| Compound | Symmetry | Case | Theory | Remark | Result | experimental value |
|---|---|---|---|---|---|---|
| cubic LaAlO3(110) grown on CsCl-type TlCl(110) | - | - | r²SCAN+rVV10 | - | W_sep 0.94 J/m²; shortest interatomic distance across the interface 2.72 Å; interfacial dipole 0.62 eV | - |
| PdZr2Se6 | C2/m, monoclinic | - | r²SCAN+rVV10 | - | unscreened free-electron (Drude) plasma energy 2.29 eV; lowest principal unscreened plasma frequency 0.37 eV; energy of the lowest plasmon mode 19.30 eV; solar absorptivity of the opaque material 63 %; visible transmittance T_vis at a film thickness of 10 nm 39 %; spectral width of the indefinite-permittivity range 0.48 eV | - |
| La3Pd7B2 | R-3m, rhombohedral | - | DFT-r2SCAN | - | La 5d PDOS per atom integrated over occupied states 2.1; occupied La 5d band center relative to the Fermi level -2.68 eV; La 4f PDOS per atom integrated over occupied states 0.2; occupied La 4f band center relative to the Fermi level -2.34 eV; Pd 4d PDOS per atom integrated over occupied states 9.1; occupied Pd 4d band center relative to the Fermi level -3.72 eV | - |
| dihafnium silicide (Hf2Si) | I4/mcm, tetragonal | (001) biaxial strain, ε_∥ = +2.4%, ε_⊥ = 0 | BEEF-vdW | - | lowest optical phonon frequency at Γ (imaginary shown as negative) 101.2 cm⁻¹ | - |
| TmBi | Fm-3m | - | r²SCAN+rVV10 | - | 11 component of the elastic stiffness tensor in Voigt notation 155 GPa; 12 component of the elastic stiffness tensor in Voigt notation 17.8 GPa; 44 component of the elastic stiffness tensor in Voigt notation 28.2 GPa | - |
| Ta3Mo8 | C2/m | - | DFT-r2SCAN | - | compression modulus 256 GPa | - |
| LiSrSb | Pnma, orthorhombic | - | HSE06+D3 | - | computed E_gap 1.1 eV | - |
| CdI2-type iridium ditelluride | - | - | r²SCAN+D4 | - | exfoliation energy 45.3 meV/Å^2; exfoliation energy excluding the vdW contribution 26.9 meV/Å^2 | - |
| ordered In0.125Ga0.875As | F-43m, cubic | - | DFT-HSE06 | - | computed E_gap 1.1 eV | - |
| CrNi5 | Cmmm, orthorhombic | lattice fixed to that of WNi5 | OFR2 | - | net magnetization 0.7 μB per atom | - |
| SnTaV2O8 | Cmmm | - | r²SCAN+U | - | perceptual lightness L* 52; CIELAB a* -4; b* value -2; chroma C* 4 | - |
| AuSnTe3 | P-1, triclinic | - | r²SCAN+rVV10 | - | electronic density of states at the Fermi level N(E_F) 0.19 per eV per atom | - |
| Sr4CuZnW2O12 | P4/m, tetragonal | - | DFT-r2SCAN | - | ΔE_hull 20 meV atom⁻¹; energy of cohesion 5.73 eV/atom; mass density 6.95 g cm⁻³; SOC-corrected formation energy -2.594 eV/atom | - |
| LiBaFeF6 | P312 | - | r²SCAN+U shifted to the HSE06 gap | - | n(E ⊥ c) at 589 nm 1.49; refractive index along the c axis at 589 nm 1.50 | - |
| EuSi2O2N2 | P1, triclinic | - | DFT-r2SCAN | - | O 2p PDOS per atom integrated over occupied states 5.0; O 2p-band center vs. VBM (occupied states) -6.32 eV; N 2p PDOS per atom integrated over occupied states 4.5; N 2p-band center vs. VBM (occupied states) -7.19 eV | - |
| InZrSbO6 | P321, trigonal | - | r²SCAN+rVV10 | - | cell volume per atom 12 Å³ per atom | - |
| low-cristobalite AlPO4 | C2221 | - | DFT-PBEsol | - | cell volume per atom 15 Å³ per atom | AlPO4 (P3121): volume 12.86 Å³/atom (diffraction) |
| ScHf2IrGeAs | Pmmn, orthorhombic | - | DFT-r2SCAN | - | mass density 10.71 g cm⁻³; energy above the lowest-energy combination of other phases 22 meV atom⁻¹; energy of cohesion 6.22 eV/atom; density of states at the Fermi energy 0.31 per eV per atom | - |
| MnFe2Sn3 | Cmmm | - | DFT-r2SCAN | - | mass density 7.74 g cm⁻³; energy above the lowest-energy combination of other phases 40 meV atom⁻¹; energy of cohesion 3.70 eV/atom; density of states at the Fermi energy 0.62 per eV per atom | - |
| ZrW4O12 | I4/mmm, tetragonal | - | r²SCAN+U | - | net magnetization 0.0 μB per atom | - |
| Na3Cu2FeO6 | C2/m | - | r²SCAN+U | with a gain too small to trust | spin-spiral period 38 Å; spin-spiral turn angle between the closest neighbors that turn, measured from collinear alignment 33 deg; magnitude of the spin-spiral wave vector q 94 ° per nm | - |
| NiFeSnO4 | Imma, orthorhombic | - | r²SCAN+U | - | ΔE_hull 34 meV atom⁻¹; mass density 6.05 g cm⁻³; SOC-corrected formation energy -1.604 eV/atom | - |
| Sc3Ir2Co | P-3m1, trigonal | - | DFT-r2SCAN | - | computed E_gap 0.0 eV | - |
| C16H20Gd2O20S2 | P-1 | - | r²SCAN+rVV10 | - | Gd 5d PDOS per atom integrated over occupied states 1.1; Gd 5d-band center vs. VBM (occupied states) -4.10 eV; Gd 4f PDOS per atom integrated over occupied states 7.0; Gd 4f-band center vs. VBM (occupied states) -2.67 eV; H 1s PDOS per atom integrated over occupied states 0.5; H 1s-band center vs. VBM (occupied states) -6.02 eV | - |